Hf(0001) [P63/mmc]/Al2O3(0001) [R-3c]
functional: r2SCAN+rVV10 with HSE06 band edges
remark: this method failed a lab check: a barrier's change between two metals on one substrate
n-type SBH: 3.77 eV
p-type SBH: 4.43 eV

K3MnO4 [I-42m, tetragonal]
functional: HSE
calculated band-gap energy: 3.80 eV

F8HgNi2Zn [Cmmm, orthorhombic]
functional: r2SCAN+U
E_above_hull: 44 meV per atom
crystallographic density Dx: 5.91 g/cc
DFT+SOC formation energy: -2.163 eV per atom

OPt2Zr2 [P4/mmm, tetragonal]
functional: GGA-PBEsol
bulk modulus K: 199 GPa

Cu3IrSc4 [R-3m, rhombohedral], 193Ir Mössbauer spectroscopy
functional: r²SCAN
Ir Mössbauer shift δ (w.r.t. Ir metal): 2.14 mm/s

BaFe8O24Sr7 [Pm-3m, cubic]
functional: HSE
calculated spin-resolved band gap (one channel): 1.86 eV

ClHORb2 [P21/m, monoclinic]
functional: SevenNet-0 (machine-learned potential)
atomic volume: 25.7 Å3/atom

monoclinic NiO4W
functional: HSE
calculated direct band gap: 4.06 eV
calculated band gap with SOC: 3.93 eV
lab value: optical gap = 3.0 eV (from a Tauc plot that assumes an indirect gap, at room temperature, by optical absorption, on a platelet of compacted powder); NiO4W (P2/c): smallest direct gap = 3.0 eV (nanostructure, UV-Vis-NIR absorbance)